First-principles data

At the r2SCAN+rVV10 with HSE06 band edges level, R-3m NaScO2(0001) on P-3m1 Rb2PtC2(10-10) shows a valence offset (film less substrate) of -1.65 eV and a conduction offset (film less substrate) of 2.65 eV.
At the PET-OMat-S (machine-learned potential) level, hafnium scandium gallium nitride (Hf$_6$ScGaN) (P3m1) shows a volume of 19.5 Å³ per atom.
According to a learned potential, Sb$_{15}$S$_{64.6}$Te$_{20.4}$ glass (remark: the network and its density may be an artifact of the potential) has a density of 3.802 g/cm³ and a number density of 35.226 atoms/nm³.
According to DFT (r2SCAN), Eu$_2$CmTaO$_6$ (P2$_1$/c) (remark: One structure of this formula that might lie lower, Eu2CmTaO6 (structure by analogy, space group Pc, with 20 atoms in its primitive cell), went uncalculated, so the energy above the hull may be too low) has an energy above hull of 12 meV/atom.
According to DFT (r2SCAN), the La-Ir-Cd compound LaIrCd (Cmcm) has a calculated band gap of 0.00 eV.
According to optPBE-vdW, an In dopant on a Ge site (In$_\text{Ge}$) in tin cobalt germanide (SnCoGe) (F$\bar{4}$3m) (sublattice concentration 1/8) has a density of states within about 0.4 eV of the Fermi level of 0.688 states/eV per atom.
According to MACE-MPA-0 (machine-learned potential), the Nb-W-Mo compound Nb$_2$W$_3$Mo$_4$ (P$\bar{3}$m1) has a lowest optical phonon at the zone centre (negative if imaginary) of 115.7 cm⁻¹.
According to r2SCAN+rVV10 shifted to the HSE06 gap, cesium silver strontium bromide (CsAgSrBr$_4$) (P2$_1$/m) has an onset of direct absorption at 1 per μm of 4.45 eV, a calculated onset above band gap of 0.28 eV, an onset of direct absorption at 10 per μm of 5.44 eV, a direct absorption at 589 nm of 0.00 per μm and an efficiency of an ideal solar cell 0.5 μm thick by direct absorption of 0.0 %.
According to r2SCAN+rVV10 shifted to the HSE06 gap, K2CdHfSe4 (P2/m) has a refractive index at long wavelengths of 2.54, an electronic permittivity of 6.46, a refractive index at 589 nm of 2.82, a birefringence at long wavelengths of 0.300, a birefringence at 589 nm of 0.481 and an onset of direct absorption at 1 per μm of 1.59 eV.
According to DFT (r2SCAN), Li2BaMg(PO4)2 (P-3) (at 600 K) has a frequency below which heat is carried in 100 nm grains (50%) of 69 cm-1 and a frequency below which heat is carried in 100 nm grains (90%) of 393 cm-1.
At the hybrid DFT (HSE06) level, a Hf dopant on a Si site (Hf$_\text{Si}$) in Si$_{36.36}$O$_{45.45}$N$_{18.18}$ glass (remark: this method failed its lab check in oxides; a learned potential made the glass; HSE06 spreads holes too much in silica; the carrier often lies away from the defect) shows a standard deviation over sites of the transition level above valence band (+1/0) of 0.25 eV.
According to DFT (r2SCAN), β-BaHf(PO$_4$)$_2$ (remark: has imaginary modes; without LO-TO splitting) has a top optical phonon of 1211 cm⁻¹.
According to DFT (r2SCAN), KAlSe$_2$O$_8$ (C2/m) has a calculated smallest direct gap of 4.395 eV.
According to r2SCAN+rVV10, 1T-TiSeS (P3m1) has a reflectance (450 nm) of 27 %, a reflectance (550 nm) of 39 %, a reflectance (633 nm) of 52 % and a reflectance (650 nm) of 53 %.
According to r2SCAN+rVV10, the K-In-Bi compound K$_{11}$In$_6$Bi$_9$ (P$\bar{1}$) has a volume of 36.1 Å³ per atom. Measurements on it find a volume of 36.54 Å³/atom (diffraction).
At the r2SCAN+rVV10 level, cesium silver selenide (CsAgSe) (Cmcm) shows a nearest neighbours (Ag–Se) of 2.48 Å and a nearest neighbours (Cs–Se) of 3.56 Å.
At the r2SCAN+U level, BaCuCrF7 (Cc) shows a calculated band gap of 1.14 eV.
According to Boltzmann equation in r2SCAN, Sc$_2$SiTe (P6$_3$/mmc) (temperature: 300) has a mean width of the phonons, as a share of their frequency, in r2SCAN at 300 K of 0.7 % and a share of the lattice thermal conductivity that is tunnelling between modes at 300 K by the Boltzmann equation in r2SCAN of 1.10 %.
At the DFT (r2SCAN) level, Cu2ZrSeS2 (C2/m) shows a distance to the next valence band of 0.13 eV.
At the r2SCAN+rVV10 shifted to the HSE06 gap level, barium plutonium chloride (BaPuCl$_6$) (R$\bar{3}$) shows an onset of direct absorption at 1 per μm of 2.95 eV, a calculated onset above band gap of 0.13 eV, an onset of direct absorption at 10 per μm of 4.00 eV, a direct absorption at 589 nm of 0.00 per μm and an efficiency of an ideal solar cell 0.5 μm thick by direct absorption of 2.9 %.
At the DFT (r2SCAN) level, Mn4BiAs2 (P63/mmc) shows a density of 6.84 g/cm³, an energy above competing phases of 40 meV/atom, a cohesive energy of 3.27 eV/atom and a states at Fermi level of 0.16 per eV per atom.
At the r2SCAN+rVV10 level, InSiTe (R$\bar{3}$m) shows a layer thickness between outermost nuclei of 8.83 Å, a layer strain when freed of 0.0 %, a layer spacing in the crystal of 12.26 Å and a shortest contact between layers of 4.16 Å.
According to hybrid DFT (HSE06), AlGaAs$_2$(112) [zincblende (110)] on a Si$_3$Ge(112) [diamond structure (110)] substrate (remark: not checked against measurements) has a valence offset (film less substrate) of -0.41 eV and a conduction offset (film less substrate) of 0.51 eV.
According to DFT (r2SCAN), magnesium palladium phosphide (MgPdP) (P$\bar{6}$2m) has a wavelength (dip in reflectance) of 640 nm and a reflectance (dip in reflectance) of 21 %.